Simulation summary

| formula | space group | theory | remark | result | expt. |
|---|---|---|---|---|---|
| vacancy-ordered double perovskite rubidium hexabromopalladate | - | HSEsol | - | enthalpy of formation -1.1 eV atom⁻¹ | - |
| PdAuSnSb | P3m1 | DFT-r2SCAN | - | minimum optical phonon frequency ω_min at the Γ point (imaginary modes negative) 61.59 1/cm | - |
| TiRuAgAl | I-4m2 | PET-MAD-S 1.6 (machine-learned potential) | without LO-TO splitting | highest-frequency Γ mode without LO–TO splitting 311 1/cm | - |
| ThHfO4 | I41/amd | r²SCAN+rVV10 | - | calculated density 10.44 g/cm^3; energy relative to competing phases 140 meV/atom; E_coh 7.99 eV atom⁻¹ | - |
| TlAsTe2 | R-3m | DFT-r2SCAN | - | calculated density 7.15 g/cm^3; energy relative to competing phases 28 meV/atom; E_coh 2.50 eV atom⁻¹ | - |
| FeInN2 | Pna21 | DFT-r2SCAN | - | largest principal effective mass of holes 1.97 m_e; separation ΔE between the top valence band and the next lower band at the hole band edge 0.49 eV; smallest splitting between the lowest and next conduction bands near the conduction band minimum 0.62 eV; minimum VB1–VB2 splitting over states near the VBM 0.33 eV; absolute CBM offset between spin channels 0.00 eV; splitting between the spin-up and spin-down valence band maxima 0.00 eV | - |
| NaMgAs | Pnma | HSE06+D3 | - | mean atomic volume 20 Å³ per atom | NaMgAs (P4/nmm): volume 23.26 Å³/atom (diffraction) |
| LaCo2B2 | I4/mmm | r²SCAN+rVV10 | - | enthalpy of formation -0.4 eV atom⁻¹ | - |
| RbLiTeO3 | R3m | DFT-HSE06 | - | calculated smallest valence-to-conduction band separation at the same k-point 3.95 eV | - |
| Si(001) + 3 O + 2 Si (structure 324311) | - | PBEsol | - | E − E_start -2.80 eV | - |
| NiFeF5 | C2 | r²SCAN+U | - | net spin moment 0.0 μB per atom | - |
| NaCa2Pd3As3 | P-6m2 | DFT-r2SCAN | - | calculated density 5.70 g/cm^3; E_coh 3.74 eV atom⁻¹; electronic density of states at the Fermi level N(EF) 0.42 per eV per atom | - |
| Ba2EuTaO6 | I4/m | the Hubbard-I limit (on PBEsol, with multiplets scaled to measurement) | - | charge transfer energy ΔCT from the occupied bands to the 4f shell 3.32 eV; Hubbard-I lanthanide valency 3 | - |
| Hf2SnGeTe6 | Cm | r²SCAN+rVV10 | - | energy per unit area required to peel a layer from the bulk 20.9 meV Å⁻² | - |
| LaYTe3 | Fddd | r²SCAN+rVV10 | - | mean atomic volume 37 Å³ per atom | - |
| Mg6AuGa2 | P-62c | DFT-r2SCAN | - | width of the hyperbolic energy window 0.00 eV; metric chroma (C*) 1; CIELAB L* 91; colour coordinate a* 1; CIE b* 1; minimum plasma frequency over polarization directions 4.45 eV | - |